compound; space group; case; functional; harmonic heat capacity at 298 K by r2SCAN [J/(mol K)]; measured
CaSc2Te4; C2/m, monoclinic; -; r2SCAN+rVV10, harmonic, at constant volume; 168.0; -
B2KO6Sb; Cc, monoclinic; -; r2SCAN, harmonic, at constant volume; 158; -
monoclinic Nb2O6Sr; -; -; r2SCAN, harmonic, at constant volume; 171.9; heat capacity 170.2 J/(mol K) (298.15 K)
Ba2Bi2Ca; Pnma, orthorhombic; -; r2SCAN+rVV10, harmonic, at constant volume; 122.5; -
ordered AgGaTe1.5Se0.5; C2, monoclinic; -; r2SCAN+rVV10, harmonic, at constant volume; 96.0; -
ordered LiW2O4I1.5Br3.5; P-1, triclinic; -; r2SCAN+rVV10, harmonic, at constant volume; 257; -
Ga2SSi; I-42d, tetragonal; -; r2SCAN, harmonic, at constant volume; 88.8; -
CaMg7ScSn; P4/mmm, tetragonal; -; r2SCAN, harmonic, at constant volume; 236; -
HfOZr3; Pm-3m, cubic; -; r2SCAN, harmonic, at constant volume; 112.5; -
Li2MgHfO4; P-4m2; -; r2SCAN, harmonic, at constant volume; 152.0; -
BiCuTe2; P3m1; -; r2SCAN+rVV10, harmonic, at constant volume; 97.6; -
Cu2HgSSnTe3; Cm, monoclinic; -; r2SCAN+rVV10, harmonic, at constant volume; 191.2; -
CoMn9N12Zn2; P-3m1, trigonal; -; r2SCAN, harmonic, at constant volume; 480; -
delta′-SrSiO3; P21/c; -; r2SCAN, harmonic, at constant volume; 87.0; SrSiO3 (C2/c): heat capacity 88.5 J/(mol K) (298.15 K, evaluated compilation)
Ni2VAl; Fm-3m; -; r2SCAN, harmonic, at constant volume; 91.2; -
Ag9Ga2Sr; I4_1/amd, tetragonal; -; r2SCAN, harmonic, at constant volume; 293; -
AlKTe2; I4/mcm, tetragonal; -; r2SCAN, harmonic, at constant volume; 94.8; -
O4Ti3; I4/mmm, tetragonal; -; r2SCAN, harmonic, at constant volume; 132.3; -
AlN2Y; Pna2_1, orthorhombic; -; r2SCAN, harmonic, at constant volume; 71.2; -
Ge2Ir; Fm-3m, cubic; -; r2SCAN, harmonic, at constant volume; 71.7; -
C3Ta2Zr; P-3m1, trigonal; -; r2SCAN, harmonic, at constant volume; 111.0; -
Al2Pd3Y; P6_3/mmc, hexagonal; -; r2SCAN+rVV10, harmonic, at constant volume; 139.8; -
V2AlC MAX phase; P63/mmc; element: Al; r2SCAN, harmonic, at constant volume; 75.2; -
AlCo2Fe; Fm-3m, cubic; -; r2SCAN, harmonic, at constant volume; 87.2; -